DFT results

## WVO4 in I41md, uniaxial strain ∥ [100]: +1.5%
PBEsol+DMFT results
electronic heat capacity coefficient γ: 11.118 mJ/(mol K²)

## Be5Sc in P6/mmm
PET-OMAD-S (machine-learned potential) results
entropy at 298.15 K: 75.36 J/(mol K)

## MoNiAs in Pnma
DFT (r2SCAN) results
energy above hull: 81 meV/atom
cohesive energy: 4.56 eV/atom
states at Fermi level: 0.50 per eV per atom
unenhanced Sommerfeld coefficient: 3.57 mJ/(mol K²)
density: 9.44 g/cm³

## amorphous C69N13Si11O7 (ρ = 3.003 g/cm³)
r2SCAN+rVV10 results
remark: a learned potential made the glass; the glass is under strong stress; the alloy has partly unmixed
vibrational entropy at 300 K: 0.767 k_B per atom
zero-point energy: 152 meV/atom

## Mg4Rh2Bi5 in P2/m
DFT (r2SCAN) results
energy above hull: 94 meV/atom
cohesive energy: 2.87 eV/atom
states at Fermi level: 0.38 per eV per atom
unenhanced Sommerfeld coefficient: 9.9 mJ/(mol K²)
density: 8.43 g/cm³
formation energy with spin-orbit coupling: -0.200 eV/atom

## amorphous Si12Ge8Te80
r2SCAN+rVV10 results
remark: a learned potential made the glass
vibrational entropy at 300 K: 5.65 k_B per atom
zero-point energy: 22.5 meV/atom

## Co4Ni in Immm, -0.8% (100) biaxial strain
PBEsol+DMFT results
electronic heat capacity coefficient γ: 73.80 mJ/(mol K²)

## Ba3BiSb2O9 in P-3m1
DFT (r2SCAN) results
energy above hull: 66 meV/atom
cohesive energy: 4.78 eV/atom
states at Fermi level: 0.19 per eV per atom
unenhanced Sommerfeld coefficient: 6.9 mJ/(mol K²)
density: 7.14 g/cm³
formation energy with spin-orbit coupling: -2.142 eV/atom

## ZrTaRu in Cmcm
DFT (r2SCAN) results
energy above hull: 26 meV/atom
cohesive energy: 7.11 eV/atom
states at Fermi level: 0.40 per eV per atom
unenhanced Sommerfeld coefficient: 2.79 mJ/(mol K²)
density: 11.74 g/cm³
formation energy with spin-orbit coupling: -0.461 eV/atom

## Zr2HfGeO8 in I-4
DFT (r2SCAN) results
mean linear thermal expansion coefficient at 300 K: 5.973 10⁻⁶/K
mean Grüneisen parameter at 300 K: 1.413
heat capacity at constant pressure at 300 K: 221.3 J/(mol K)
entropy at 298.15 K: 205.1 J/(mol K)

## Sn3SbTe2 in Immm
r2SCAN+rVV10 results
energy above hull: 23 meV/atom
cohesive energy: 3.20 eV/atom
states at Fermi level: 0.42 per eV per atom
unenhanced Sommerfeld coefficient: 5.88 mJ/(mol K²)
density: 6.70 g/cm³
formation energy with spin-orbit coupling: -0.163 eV/atom

## Co3Pt2Ga8 in Cmmm
DFT (r2SCAN) results
energy above hull: 44 meV/atom
cohesive energy: 4.06 eV/atom
states at Fermi level: 0.29 per eV per atom
unenhanced Sommerfeld coefficient: 9.0 mJ/(mol K²)
density: 9.65 g/cm³
formation energy with spin-orbit coupling: -0.344 eV/atom

## Ni2Zn13 in P-1
DFT (r2SCAN) results
energy above hull: 64 meV/atom
cohesive energy: 1.98 eV/atom
states at Fermi level: 0.26 per eV per atom
unenhanced Sommerfeld coefficient: 9.2 mJ/(mol K²)
density: 7.80 g/cm³

## BaIrSn5 in P4/mmm
DFT (r2SCAN) results
energy above hull: 126 meV/atom
cohesive energy: 3.94 eV/atom
states at Fermi level: 0.28 per eV per atom
unenhanced Sommerfeld coefficient: 4.62 mJ/(mol K²)
density: 8.37 g/cm³
formation energy with spin-orbit coupling: -0.292 eV/atom

## Sc6PtSb2 in P-62m
DFT (r2SCAN) results
energy above hull: 20 meV/atom
cohesive energy: 4.81 eV/atom
states at Fermi level: 0.68 per eV per atom
unenhanced Sommerfeld coefficient: 14.49 mJ/(mol K²)
density: 5.79 g/cm³
formation energy with spin-orbit coupling: -0.929 eV/atom

## uranium digermanide (UGe2) in Cmmm
DFT (r2SCAN) results
energy above hull: 0.0 meV/atom
cohesive energy: 4.81 eV/atom
states at Fermi level: 0.54 per eV per atom
unenhanced Sommerfeld coefficient: 3.84 mJ/(mol K²)
density: 9.99 g/cm³
formation energy with spin-orbit coupling: -0.412 eV/atom
experiment: Sommerfeld coefficient = 30 mJ/(mol K²) (roughly, at a low temperature, by adiabatic heat-pulse calorimetry, on a single crystal), formation enthalpy = -0.302 eV/atom (298 K)

## Ta2RuAu in I4/mmm
DFT (r2SCAN) results
energy above hull: 91 meV/atom
cohesive energy: 6.60 eV/atom
states at Fermi level: 0.68 per eV per atom
unenhanced Sommerfeld coefficient: 6.36 mJ/(mol K²)
density: 16.83 g/cm³
formation energy with spin-orbit coupling: -0.226 eV/atom

## MgNiCu4Zn2 in P4/mmm
DFT (r2SCAN) results
energy above hull: 84 meV/atom
cohesive energy: 3.17 eV/atom
states at Fermi level: 0.37 per eV per atom
unenhanced Sommerfeld coefficient: 7.04 mJ/(mol K²)
density: 7.77 g/cm³

## SrCoGa5 in P4/mmm
DFT (r2SCAN) results
energy above hull: 190 meV/atom
cohesive energy: 3.17 eV/atom
states at Fermi level: 0.33 per eV per atom
unenhanced Sommerfeld coefficient: 5.46 mJ/(mol K²)
density: 6.37 g/cm³

## Li4RhH5 in I4/mmm
DFT (r2SCAN) results
energy above hull: 79 meV/atom
cohesive energy: 2.74 eV/atom
states at Fermi level: 0.14 per eV per atom
unenhanced Sommerfeld coefficient: 3.3 mJ/(mol K²)
density: 2.73 g/cm³
experiment: Li4RhH5 (orthorhombic, Cmcm): density = 2.895 g/cm³ (single crystal, X-ray density from unit cell, single-crystal X-ray diffraction)

## Ba3BiO3Cl3 in Pnma
r2SCAN+rVV10 results
isochoric heat capacity (50 K): 89 J/(mol K)
isochoric heat capacity (100 K): 157 J/(mol K)
isochoric heat capacity (200 K): 208 J/(mol K)
isochoric heat capacity (298 K): 227 J/(mol K)
isochoric heat capacity (600 K): 243 J/(mol K)
isochoric heat capacity (1000 K): 247 J/(mol K)

## LaPdAl in P-6m2
PBEsol+DMFT results
electronic heat capacity coefficient γ: 5.319 mJ/(mol K²)

## Al6AsN5 in P31m
DFT (r2SCAN) results
mean linear thermal expansion coefficient at 300 K: 3.701 10⁻⁶/K
mean Grüneisen parameter at 300 K: 0.838
heat capacity at constant pressure at 300 K: 200.5 J/(mol K)
entropy at 298.15 K: 155.0 J/(mol K)

## PaU2O6 in Immm
r2SCAN+U results
energy above hull: 2 meV/atom
states at Fermi level: 0.26 per eV per atom
unenhanced Sommerfeld coefficient: 5.40 mJ/(mol K²)
density: 10.8 g/cm³
states at Fermi level with spin-orbit coupling: 0.45 per eV per atom